DFT results

Pt5AgSi [P4/mmm]; PBEsol + SOC; Drude plasma frequency 4.7 eV; Fermi velocity vF (rms) 0.46 ×10⁶ m/s; ω_log 11 meV; Allen–Dynes root-mean-square phonon frequency ω2 15 meV; λ⟨ω²⟩ 60 meV²; phonon energy at which the cumulative electron-phonon coupling λ(ω) reaches half its total 11 meV
BaNiSn3 [I4mm]; DFT-r2SCAN; Drude plasma frequency 4.2 eV; Fermi velocity vF (rms) 0.66 ×10⁶ m/s; sum of the spin-up and spin-down DOS at the Fermi energy 0.40 per eV per atom; Eliashberg coupling constant λ 0.33; electron-phonon coupling parameter for transport 0.33; phonon energy at 50% of the integrated transport EPC strength λtr 12 meV
Ni4Ti3Zn [R-3m]; DFT-r2SCAN; Drude plasma frequency 3.2 eV; Fermi velocity vF (rms) 0.26 ×10⁶ m/s; sum of the spin-up and spin-down DOS at the Fermi energy 0.78 per eV per atom; Eliashberg coupling constant λ 0.87; electron-phonon coupling parameter for transport 0.89; phonon energy at 50% of the integrated transport EPC strength λtr 10 meV
Al12W [Im-3]; PBEsol + SOC; Drude plasma frequency 3.5 eV; Fermi velocity vF (rms) 0.52 ×10⁶ m/s; sum of the spin-up and spin-down DOS at the Fermi energy 0.30 per eV per atom; Eliashberg coupling constant λ 0.31; electron-phonon coupling parameter for transport 0.30; phonon energy at 50% of the integrated transport EPC strength λtr 28 meV
Si3Y [I4/mmm]; DFT-r2SCAN; ωp (E ∥ a) 4.5 eV; plasma energy along the c axis 3.7 eV
C49 Si2Ti [Cmcm]; DFT-r2SCAN; Drude plasma frequency 3.3 eV; Fermi velocity vF (rms) 0.49 ×10⁶ m/s; ω_log 32 meV; Allen–Dynes root-mean-square phonon frequency ω2 36 meV; λ⟨ω²⟩ 270 meV²; phonon energy at which the cumulative electron-phonon coupling λ(ω) reaches half its total 36 meV [measured: Si2Ti (Fddd): plasma energy 4.2 eV (Drude fit to optical constants)]
LaPtSi2 [Cmcm]; DFT-r2SCAN; ωp (E ∥ a) 5.1 eV; ħω_p,b 3.4 eV; plasma energy along the c axis 5.0 eV
WPt [Pmma]; DFT-r2SCAN; ωp (E ∥ a) 5.3 eV; ħω_p,b 6.6 eV; plasma energy along the c axis 3.1 eV
GePrRu [P4/nmm]; DFT-r2SCAN; ωp (E ∥ a) 3.1 eV; plasma energy along the c axis 3.5 eV
MnRu4Ta3 [Pmmm]; DFT-PBEsol; plasma energy of the carriers of each spin 2.5 eV; single-spin density of states at the Fermi energy 0.28 per eV per atom; electron-phonon coupling strength for carriers of either spin 0.65; electron–phonon transport coupling constant λtr for carriers of either spin 0.71
CaGe2Ir2 [I4/mmm]; DFT-r2SCAN; ωp (E ∥ a) 3.9 eV; plasma energy along the c axis 5.2 eV
ε-HfH2 [I4/mmm]; DFT-r2SCAN; Drude plasma frequency 4.1 eV; Fermi velocity vF (rms) 0.60 ×10⁶ m/s; ω_log 16 meV; Allen–Dynes root-mean-square phonon frequency ω2 62 meV; λ⟨ω²⟩ 880 meV²; phonon energy at which the cumulative electron-phonon coupling λ(ω) reaches half its total 12 meV
MgIn [P4/mmm]; DFT-r2SCAN; Drude plasma frequency 9.6 eV; Fermi velocity vF (rms) 1.49 ×10⁶ m/s; sum of the spin-up and spin-down DOS at the Fermi energy 0.36 per eV per atom; Eliashberg coupling constant λ 0.49; electron-phonon coupling parameter for transport 0.43; phonon energy at 50% of the integrated transport EPC strength λtr 9.7 meV
ordered Ta0.8Nb0.2 [I4/m]; DFT-r2SCAN; Drude plasma frequency 7.8 eV; Fermi velocity vF (rms) 0.58 ×10⁶ m/s; sum of the spin-up and spin-down DOS at the Fermi energy 1.27 per eV per atom; Eliashberg coupling constant λ 1.10; electron-phonon coupling parameter for transport 1.04; phonon energy at 50% of the integrated transport EPC strength λtr 13 meV
InIr2Zr [I4/mmm]; PBEsol + SOC; ωp (E ∥ a) 2.4 eV; plasma energy along the c axis 8.1 eV
beta-LiSn [I41/amd]; PBEsol + SOC; ωp (E ∥ a) 4.7 eV; plasma energy along the c axis 4.6 eV
Al6AuLa2Pt [P4mm]; PBEsol + SOC; Drude plasma frequency 3.7 eV; Fermi velocity vF (rms) 0.49 ×10⁶ m/s; sum of the spin-up and spin-down DOS at the Fermi energy 0.44 per eV per atom; Eliashberg coupling constant λ 0.37; electron-phonon coupling parameter for transport 0.36; phonon energy at 50% of the integrated transport EPC strength λtr 13 meV
Hf5MnZn4 [P4/mmm]; DFT-r2SCAN; Drude plasma frequency 2.5 eV; Fermi velocity vF (rms) 0.38 ×10⁶ m/s; ω_log 14 meV; Allen–Dynes root-mean-square phonon frequency ω2 18 meV; λ⟨ω²⟩ 51 meV²; phonon energy at which the cumulative electron-phonon coupling λ(ω) reaches half its total 14 meV
AgSr [Pnma]; DFT-r2SCAN; Drude plasma frequency 3.5 eV; Fermi velocity vF (rms) 0.52 ×10⁶ m/s; sum of the spin-up and spin-down DOS at the Fermi energy 0.54 per eV per atom; Eliashberg coupling constant λ 0.20; electron-phonon coupling parameter for transport 0.20; phonon energy at 50% of the integrated transport EPC strength λtr 9.3 meV
GaGe3La2Rh4 [P-4m2]; DFT-r2SCAN; Drude plasma frequency 3.7 eV; Fermi velocity vF (rms) 0.40 ×10⁶ m/s; ω_log 9.2 meV; Allen–Dynes root-mean-square phonon frequency ω2 12 meV; λ⟨ω²⟩ 130 meV²; phonon energy at which the cumulative electron-phonon coupling λ(ω) reaches half its total 8.5 meV
OTi [P-62m]; DFT-r2SCAN; Drude plasma frequency 1.9 eV; Fermi velocity vF (rms) 0.41 ×10⁶ m/s; sum of the spin-up and spin-down DOS at the Fermi energy 0.09 per eV per atom; Eliashberg coupling constant λ 0.10; electron-phonon coupling parameter for transport 0.10; phonon energy at 50% of the integrated transport EPC strength λtr 35 meV
Fe15Pd [Pm-3m]; DFT-PBEsol; plasma frequency of the majority-spin carriers 4.8 eV; majority-spin density of states at the Fermi level 0.77 per eV per atom; majority-spin electron–phonon coupling constant λ 0.33; majority-spin transport electron-phonon coupling constant 0.35; plasma frequency of the minority-spin carriers 2.8 eV; minority-spin density of states at the Fermi level 0.41 per eV per atom
Ag2Na [Fd-3m]; DFT-r2SCAN; Drude plasma frequency 6.1 eV; Fermi velocity vF (rms) 1.04 ×10⁶ m/s; ω_log 9.4 meV; Allen–Dynes root-mean-square phonon frequency ω2 12 meV; λ⟨ω²⟩ 28 meV²; phonon energy at which the cumulative electron-phonon coupling λ(ω) reaches half its total 9.3 meV
BaAl2Ge2 [I4/mmm]; DFT-r2SCAN; Drude plasma frequency 2.1 eV; Fermi velocity vF (rms) 0.44 ×10⁶ m/s; sum of the spin-up and spin-down DOS at the Fermi energy 0.21 per eV per atom; Eliashberg coupling constant λ 0.35; electron-phonon coupling parameter for transport 0.38; phonon energy at 50% of the integrated transport EPC strength λtr 13 meV